{"formula": "AsCr2", "sg": "Fm-3m", "xc": "GGA-PBEsol", "remark": "not the ground state", "volume [Å³ per atom]": 14.7, "experiment": "AsCr2 (P4/nmm): volume 13.64 Å³/atom (diffraction)"}
{"formula": "glassy SiCaOxNy (Si:Ca = 69:31, O:N = 55:45)", "xc": "r²SCAN+rVV10", "remark": "a learned potential made the glass; this method failed its lab check; its conductivities tend to be low", "Allen-Feldman thermal conductivity (600 K) [W/(m K)]": 1.18}
{"formula": "CoRuW", "sg": "Ima2", "xc": "r2SCAN meta-GGA", "field gradient Vzz (W) [×10²¹ V/m²]": -6.84, "field gradient's asymmetry (W)": 0.37, "field gradient Vzz (Co) [×10²¹ V/m²]": -1.48, "field gradient's asymmetry (Co)": 0.83, "quadrupole coupling size (Co) [MHz]": 15.1, "highest NQR line (Co) [MHz]": 2.99}
{"formula": "Fe5Ge", "sg": "Cmmm", "xc": "r2SCAN meta-GGA", "resistivity times mean free path along worst axis [×10⁻¹⁶ Ω m²]": 12.2, "spin polarisation of current [%]": 62}
{"formula": "Mn3NbNi2O24P6", "sg": "P1", "xc": "r²SCAN+U", "energy above hull [meV/atom]": 56, "density [g/cm³]": 3.60}
{"formula": "TaB on top of BAs(001)", "xc": "r2SCAN meta-GGA", "interface energy [J/m²]": 2.62}
{"formula": "CoCuF6Ga", "sg": "P-31c", "case": "at 300 K", "xc": "r²SCAN+U", "frequency below which heat is carried (50%) [cm-1]": 59, "frequency below which heat is carried (90%) [cm-1]": 255}
{"formula": "AlAs2GaIn6Sb6", "sg": "Cm", "xc": "PET-MAD-S 1.6 (machine-learned potential)", "longitudinal speed of sound in a polycrystal [km/s]": 3.752, "transverse speed of sound in a polycrystal [km/s]": 2.031, "elastic Debye temperature [K]": 212.9}
{"formula": "AgZn2", "sg": "P6_3/mmc", "xc": "HSE03", "remark": "doubtful", "density of states within about 0.4 eV of the Fermi level [states/eV per atom]": 0.191}
{"formula": "C4HfTa3", "sg": "Pm-3m", "xc": "PBEsol + SOC", "superconducting temperature at other mu star (0.10) [K]": 7.3, "superconducting temperature at other mu star (0.16) [K]": 3.6}
{"formula": "Au4K2MgS4", "sg": "Ibam", "xc": "r2SCAN meta-GGA", "mean Bader basin volume (K) [Å³]": 21.7, "mean Bader basin volume (Mg) [Å³]": 6.1, "mean Bader basin volume (Au) [Å³]": 27.6, "mean Bader basin volume (S) [Å³]": 27.7}
{"formula": "Ca3Cu2P4Zn2", "sg": "P-3m1", "xc": "r2SCAN meta-GGA", "bulk modulus [GPa]": 78}
{"formula": "CrO6PtSb", "sg": "P4_2nm", "xc": "r²SCAN + SOC", "orbital moments (spins along c, Cr) [μB]": -0.014, "orbital moments (spins along a, Cr) [μB]": -0.025}
{"formula": "Hf3O8Ti", "sg": "R-3m", "case": "at 16 GPa", "xc": "TM", "calculated band gap [eV]": 2.20}
{"formula": "Ruddlesden-Popper F7K3Zn2", "xc": "r2SCAN meta-GGA", "lattice constant a [Å]": 4.050, "lattice constant c [Å]": 21.09, "density [g/cm³]": 3.659, "mean distance to the nearest neighbour [Å]": 2.186, "experiment": "a = 4.06, c = 21.171 Å (Sr3Ti2O7 type)"}
{"formula": "Cl6KNiRh", "sg": "P-31m", "xc": "DFT-LDA", "remark": "doubtful: it includes the strain energy of another functional's geometry", "energy relative to the P312 order [meV/atom]": 66.28}